## As4TeSeS3 (P-1)
r2SCAN+D4 results
calculated band-gap energy: 1.4 eV

## LiF (Fm-3m), at 3 GPa
GW (G0W0 from PBEsol) results
calculated band-gap energy: 13.9 eV
expt.: LiF (Fm-3m) at ambient pressure: band gap = 13.6 eV (direct, at zone centre)

## cubic YbPt4Ge12 (#204)
r2SCAN results
calculated band-gap energy: 0.0 eV

## Os5ZnB4 (P-6m2)
PBE results
calculated band-gap energy: 0.0 eV

## monoclinic NiZrS2 (#12)
HSE06 results
calculated band-gap energy: 0.0 eV

## monoclinic Lu2YN2I3 (#12)
r2SCAN+rVV10 results
calculated band-gap energy: 1.5 eV

## orthorhombic AgBiPCl (#31), +1.5% uniaxial deformation along [100]
PBE0 results
calculated band-gap energy: 1.6 eV

## monoclinic Na2CO3 (#5)
HSE06 results
calculated band-gap energy: 6.1 eV

## tetragonal Cu2ZnHfTe4 (#111)
PBE results
calculated band-gap energy: 1.4 eV

## rhombohedral Y2ScGaN4 (#160)
r2SCAN results
calculated band-gap energy: 1.0 eV

## tetragonal LuCu2Si2 (#139)
r2SCAN results
calculated band-gap energy: 0.0 eV
expt.: band gap = 0 eV (a metal, no gap)

## antifluorite Li2S (#225)
PBEsol results
calculated band-gap energy: 3.2 eV

## rhombohedral ordered SrTe0.25S0.75 (#166)
HSE06 results
calculated band-gap energy: 2.2 eV

## tetragonal ZrNbTe (#129)
r2SCAN+D4 results
calculated band-gap energy: 0.0 eV

## In2SeS (R3m)
HSE06 results
calculated band-gap energy: 1.4 eV

## orthorhombic Ga3PSb2 (#44)
PBE results
calculated band-gap energy: 0.0 eV

## orthorhombic Mg2H2GeO5 (#44), lattice parameters set to Mg2H2SiO5 values
PBE0@PBE results
calculated band-gap energy: 6.6 eV

## tetragonal CuAlGe2P4 (#82)
HSE06 results
calculated band-gap energy: 1.6 eV

## trigonal Ag2ZrCl6 (#162)
DD-r2SCANH with spin-orbit coupling results
calculated band-gap energy: 4.5 eV

## NiScThN3 (Imm2)
HSE06 results
calculated band-gap energy: 0.9 eV

## rhombohedral KGeP (#160)
HSE06 results
calculated band-gap energy: 1.4 eV

## tetragonal Mg2SbI (#122)
r2SCAN+rVV10 results
calculated band-gap energy: 2.1 eV

## orthorhombic ZrNbC2 (#59), periodic 2/2 multilayer
PBEsol results
calculated band-gap energy: 0.0 eV

## LiHgAs2O6 (R-3)
HSE06 results
calculated band-gap energy: 3.5 eV

## RbNaCd2Sb2 (P-3m1)
HSE06 results
calculated band-gap energy: 0.4 eV

## CuMn2NTe (P4/mmm)
r2SCAN results
calculated band-gap energy: 0.0 eV

## cubic ThOSe (#198)
PBE results
calculated band-gap energy: 2.7 eV
expt.: ThOSe (P4/nmm): band gap = 1.65 eV (single crystal, single-crystal optical absorption)

## trigonal PbGe4S5 (#156)
HSE06 results
calculated band-gap energy: 0.5 eV

## BaLuCuSeS2 (Cmcm)
HSE06 results
calculated band-gap energy: 2.0 eV

## Ba2MgCdTe4 (Pmc21)
HSE06 results
calculated band-gap energy: 2.0 eV

## monoclinic Hg3O2Cl2 (#14)
HSE06 results
calculated band-gap energy: 1.3 eV

## YF3 (P-3m1)
HSE06 results
calculated band-gap energy: 9.9 eV